DFT results

the Zr-Nb-Hg compound ZrNbHg$_6$ (space group Amm2) was studied in HSE (remark: doubtful: it includes the strain energy of another functional's geometry), where its ΔH$_f$ equals 0.0 eV per atom. ε-Fe$_2$N (space group P$\bar{3}$1m) was studied in r²SCAN, where its Fe c-axis RMS displacement at 298 K equals 0.070 Å, its rms thermal displacement of Fe atoms normal to the c axis at 298 K equals 0.074 Å, its N c-axis RMS displacement at 298 K equals 0.074 Å and its rms thermal displacement of N atoms normal to the c axis at 298 K equals 0.071 Å. LiBS3 (space group Pnma) was studied in r²SCAN, where its volume equals 16 Å^3/atom. Within r²SCAN+rVV10, Na3TlAs2 (space group Ibam) is found to have an average partial charge on sodium by Bader partitioning of 0.81 e, an average partial charge on thallium by Bader partitioning of 0.16 e and an average partial charge on arsenic by Bader partitioning of -1.30 e. YRu2Ge2 (space group I4/mmm) (on the lattice of CaRu2Ge2) was studied in GGA-PBEsol, where its lowest Γ-point phonon frequency excluding acoustic modes (imaginary reported as negative) equals 103.2 cm-1, its phonon-limited basal-plane resistivity at room temperature equals 29.68 uOhm cm, its phonon-limited electrical resistivity ρ$_c$ at room temperature equals 15.58 uOhm cm, its electron-phonon mass enhancement parameter λ equals 0.354 and its electronic MFP λ$_e$ (T = 300 K) equals 6.190 nm. Ga$_5$PBi$_3$Sb (space group Imm2) was studied in optPBE-vdW, where its volume equals 30 Å^3/atom. Ti$_2$Ge (titanium germanide) (space group I4/mcm) was studied in LDA (VWN), where its computed band gap E$_g$ equals 0.0 eV. Within r²SCAN with HSE06 band edges, the 3C-SiC(001)–PdIn interface (remark: this method failed its lab check) is found to have a Schottky barrier height for electrons of 0.88 eV and a Schottky barrier height for holes of 1.35 eV. Within r²SCAN+rVV10 shifted to the HSE06 gap, C$_4$H$_8$AgNO$_2$S (space group P2$_1$2$_1$2$_1$) is found to have a static refractive index n(0) of 1.77, an electronic dielectric constant of 3.13, a n at 589 nm of 1.80, a birefringence Δn at long wavelengths of 0.049, a Δn(589 nm) of 0.052 and an Abbe number of 40. Within r²SCAN+rVV10, AlSbO$_3$ (space group R$\bar{3}$) is found to have a ΔH$_f$ of -2.4 eV per atom. Within r²SCAN, SrHfSb$_2$ (strontium hafnium antimonide) (space group R$\bar{3}$m) is found to have a volume of 30 Å^3/atom. Within HSE06 + spin-orbit coupling, positive charge carriers (holes) in GeSi$_2$As$_3$ (space group C2/m) is found to have an absolute Seebeck coefficient S(T = 300 K) at doping level N = 1e+18 cm⁻³ of 530 uV/K, an absolute Seebeck coefficient S(T = 300 K) at doping level N = 1e+19 cm⁻³ of 332 uV/K, an absolute Seebeck coefficient S(T = 300 K) at doping level N = 1e+20 cm⁻³ of 138 uV/K and an absolute Seebeck coefficient S(T = 300 K) at doping level N = 1e+21 cm⁻³ of 15 uV/K. Within HSE, hole carriers in tetragonal Bi₂ClErO₄ (space group No. 123) is found to have an absolute Seebeck coefficient S(T = 900 K) at doping level N = 1e+18 cm⁻³ of 731 uV/K, an absolute Seebeck coefficient S(T = 900 K) at doping level N = 1e+19 cm⁻³ of 533 uV/K, an absolute Seebeck coefficient S(T = 900 K) at doping level N = 1e+20 cm⁻³ of 338 uV/K and an absolute Seebeck coefficient S(T = 900 K) at doping level N = 1e+21 cm⁻³ of 163 uV/K. the Sc-Pt-Zn compound Sc$_8$PtZn$_2$ (space group C2/m) was studied in r²SCAN, where its log-log slope of magnetic moment versus volume equals 1.84 and its bulk modulus of elasticity equals 72.0 GPa. rhombohedral RbHoS$_2$(10$\bar{1}$4) on trigonal MgCl$_2$(0001) was studied in r²SCAN+rVV10 with HSE06 band edges (remark: 4f levels left out), where its VBM of the film relative to the substrate equals 4.14 eV and its CBM of the film relative to the substrate equals 0.30 eV. Within HSE06 + spin-orbit coupling, CuNbF$_6$ (copper niobium fluoride) (space group Fm$\bar{3}$m) (remark: The electrons are so heavy that they may hop rather than move in bands, which the calculation assumes) is found to have an intrinsic Seebeck coefficient at 900 K with DOS scattering of 917 uV/K. CaVB$_2$O$_6$ (space group P$\bar{1}$) (300 K) was studied in r²SCAN+U, where its κ$_L$,a equals 10 W/mK, its LTC along the b-axis equals 10 W/mK and its c-axis lattice thermal conductivity equals 6.5 W/mK. Within r²SCAN, scheelite WSrO$_4$ (600 K) is found to have a phonon thermal conductivity of 1.7 W/mK, an isotopically pure κ$_{ph}$ of 1.7 W/mK, a lattice contribution to the thermal conductivity with 100 nm grains of 1.5 W/mK, a phonon thermal diffusivity D$_{ph}$ of 0.67 mm²/s, a volumetric heat capacity at constant volume of 2.58 MJ/(m³ K) and an anharmonic phonon linewidth as a percentage of phonon frequency (weighted by heat capacity) of 4.6. Within r²SCAN+U, CuFeSc$_2$O$_5$ (copper iron scandium oxide) (space group R3m) is found to have a highest magnetic moment on any atom of 3.78 Bohr magnetons, a saturation magnetization of 0.00 T and a ferromagnetic stabilization energy relative to the lowest competing magnetic order of -240 meV per magnetic atom. Within HSE06 + spin-orbit coupling, ZrHfSeS$_5$ (space group Pm) is found to have a σ/τ (undoped, best-conducting axis, 900 K) of 0.00047 ×10¹⁸ per Ω m s, an electrical conductivity divided by relaxation time (undoped, second-best conducting axis, 900 K) of 0.00021 ×10¹⁸ per Ω m s and an undoped conductivity-to-relaxation-time ratio in the third most conductive principal direction at 900 K of 1.6e-05 ×10¹⁸ per Ω m s. Within r²SCAN+rVV10, PbCsPS$_4$ (space group Pnma) is found to have an effective hole mass parallel to b of 1.9 mₑ, a m$_h$* along c of 3.5 mₑ and a hole effective mass along the a axis of 28 mₑ. amorphous Si47Ta33Sc20 oxide was studied in HSE (remark: a learned potential made the glass), where its computed electronic band gap taking tail states into account equals 5.205 eV. tetragonal TiCaO$_3$ perovskite ((001) plane strained biaxially by -4.5%, remaining dimensions unchanged) was studied in AM05, where its computed band gap E$_g$ equals 2.4 eV. In the lab, unstrained TiCaO3 (Pnma) shows a band gap of 3.4 eV (single crystal). Within r²SCAN+rVV10 and r²SCAN, Sn$_3$GeSe$_4$ (space group Pm) is found to have a Fröhlich coupling constant α for electrons of 0.448, an electron polaron stabilization energy of 9.8 meV, an electron polaron mass of 0.29 mₑ, a hole polaron coupling constant (Froehlich alpha) of 0.484, an E$_{bind}$ of the hole polaron of 11 meV and a m$_{pol}$ (holes) of 0.33 mₑ.